Computed values

At the r2SCAN level, V3TaB8 [P6/mmm, hexagonal] shows a formation energy of -0.75 eV per atom.
According to r2SCAN, D023 MgAg3 [I4/mmm] has a formation energy of -0.13 eV per atom.
At the r2SCAN level, Ir2Mn6N [I4/mmm, tetragonal] shows a formation energy of -0.43 eV per atom.
According to optB86b-vdW, OH2BrCl3 [Cm, monoclinic] has a formation energy of -0.51 eV per atom.
At the PBEsol level, ordered Ta0.5Nb0.5P [Pc, monoclinic] shows a formation energy of -1.06 eV per atom.
According to HSE06+D3, NaKTe [Pnma, orthorhombic] has a formation energy of -1.19 eV per atom.
When MgTe (phase not stated) is measured, the formation enthalpy is -50 kcal/mol (298 K). At the HSE06 level, zinc-blende magnesium telluride shows a formation energy of -1.04 eV per atom.
At the r2SCAN+rVV10 level, YSn4O13P3 [P63, hexagonal] shows a formation energy of -2.27 eV per atom.
At the r2SCAN+rVV10 level, Li2KPS4 [I-42m, tetragonal] shows a formation energy of -1.14 eV per atom.
At the r2SCAN level, BaCu2SnSe4 (CBTSe) [I222, orthorhombic] shows a formation energy of -0.84 eV per atom.
At the r2SCAN level, BiCaF7 [P21, monoclinic] shows a formation energy of -2.74 eV per atom.
According to PBEsol, Sn2TiZrBa4O12 [I4/mmm, tetragonal] has a formation energy of -2.82 eV per atom.
Experimentally, PtF4 (Fdd2) has a formation enthalpy of -681.2 kJ/mol (at 298 K, by solution calorimetry). According to optB88-vdW, PtF4 [Fdd2] (remark: doubtful: it relaxed to a cell whose proportions differ from the given one's by over 8%) has a formation energy of -1.44 eV per atom.
At the r2SCAN level, CoSrH3 [Pm-3m, cubic] shows a formation energy of -0.46 eV per atom.
According to r2SCAN, Ni9Ti2Hf [R-3m, rhombohedral] has a formation energy of -0.47 eV per atom.
At the r2SCAN level, MnSc2Si2 [C2/m, monoclinic] shows a formation energy of -0.75 eV per atom.
According to HSE06, K2LuScS4 [P-3m1] has a formation energy of -1.99 eV per atom.
At the r2SCAN+rVV10 level, beta-Sn5Ti6 shows a formation energy of -0.44 eV per atom.
According to PBE, HfGeN2 [P-6m2, hexagonal] has a formation energy of -0.33 eV per atom.
According to PET-MAD-S 1.6+D3(BJ) (machine-learned potential), a sheet of Bi2BrICl4 has a formation energy of -1.05 eV per atom.
At the r2SCAN+rVV10 level, PdPb2Br6 [P21/c, monoclinic] shows a formation energy of -0.81 eV per atom.
According to r2SCAN+rVV10, HgAgTeBr [Pbam, orthorhombic] has a formation energy of -0.31 eV per atom.
At the r2SCAN level, corundum-type Ta2Mg4O9 shows a formation energy of -3.10 eV per atom.
According to r2SCAN, Mg2PtGa [Fm-3m] has a formation energy of -0.52 eV per atom.
According to r2SCAN+U, TiOF (titanium(III) oxyfluoride) [Pna21, orthorhombic] has a formation energy of -3.37 eV per atom.
According to PBEsol, NbTiTaN3 [I4mm, tetragonal] has a formation energy of -1.40 eV per atom.
According to r2SCAN, Zn2Na2O3 [C2/m, monoclinic] has a formation energy of -1.56 eV per atom.
At the r2SCAN+rVV10 level, BaSnP [P4/nmm] shows a formation energy of -0.88 eV per atom.
At the r2SCAN level, SnCaSiO5 [P-1, triclinic] shows a formation energy of -2.75 eV per atom.
According to vdW-DF-cx, In2TlCl3 [C2/m, monoclinic] has a formation energy of -0.96 eV per atom.
According to PET-MAD-S 1.6 (machine-learned potential), RuCu2Al [P-3m1] has a formation energy of 0.10 eV per atom.
Experiment gives GaAs (F-43m) a formation enthalpy of -17.7 kcal/mol (298 K). At the r2SCAN level, wurtzite gallium arsenide shows a formation energy of -0.44 eV per atom.